Values from experiment

Mg2V2O7 (P21/c, 44 atoms per cell, diffraction) by measurement -> unit cell volume 516.4 Å³
Ba(ClO4)2(H2O)3 (P63/m, 40 atoms per cell) by measurement -> unit cell volume 444.6 Å³
K2NaMoF6 (Fm-3m, Z = 4, powder, X-ray diffraction) by measurement -> unit cell volume 614.1 Å³
KBF4 (cubic, F-43m, 24 atoms per cell, high-temperature phase, above 278 C) by measurement -> unit cell volume 382.7 Å³
NdZnB5O10 (P21/c, 68 atoms per cell, diffraction) by measurement -> unit cell volume 624.4 Å³
LaSbTe (P4/nmm, Z = 2, single crystal, 273 K, single-crystal X-ray diffraction) by measurement -> unit cell volume 185.1 Å³
Cr2O3 (corundum, R-3c, hexagonal axes, Z = 6) by measurement -> unit cell volume 288.7 Å³
Na4NpO5 (I4/m, Z = 2, 298 K, diffraction) by measurement -> unit cell volume 262.1 Å³